Computed values

- Cl2 Ti1 [Fm-3m, no. 225]: r2SCAN theoretical bandgap 1.86 eV
- Na3 Pb1 Sb3 Te7 [R3, no. 146]: HSE06 theoretical bandgap 1.18 eV
- zinc blende BeSe: PBEsol (remark: without LO-TO splitting) ω<sub>max</sub>(Γ) 511 cm-1 [experimental value: BeSe (F-43m): highest zone-centre phonon 501 cm⁻¹ (film, Raman scattering)]
- bcc Nb, under an applied pressure of 4 GPa: PBEsol incompressibility 196 GPa [experimental value: Nb (Im-3m) at ambient pressure: bulk modulus 170.2 GPa (298 K, isothermal)]
- MgZnO2 [P-4m2]: GW (G0W0@PBEsol) theoretical smallest direct gap 3.785 eV [experimental value: MgZnO2 (alloy, P63mc): band gap 4.5 eV (film)]
- Li1 N1 Ni1 [P4/mmm, no. 123]: r2SCAN crystallographic density D<sub>x</sub> 4.14 g/cm^3, ΔE vs. competing phases 156 meV/atom, atomisation energy per atom 3.82 eV/atom
- TlCuThSe3 [Cmcm]: HSE06 theoretical smallest valence-to-conduction band separation at the same k-point 2.62 eV, crystallographic density D<sub>x</sub> 7.26 g/cm^3, ΔE vs. competing phases -66 meV/atom
- Na1 Pd3 S2 Tl1 [R-3m, no. 166]: PET-OMAD, quasi-harmonic to first order (on a structure that the potential relaxed and DFT didn't) mean linear thermal expansivity at 300 K calculated with a machine-learned force field (MLFF) 18.2 ppm/K, linear thermal expansion coefficient along the a axis at 300 K from a machine-learning potential 10.2 ppm/K, linear thermal expansivity parallel to b at T = 300 K (machine-learned force field) 10.2 ppm/K, MLIP-predicted c-axis CTE at 300 K 34.1 ppm/K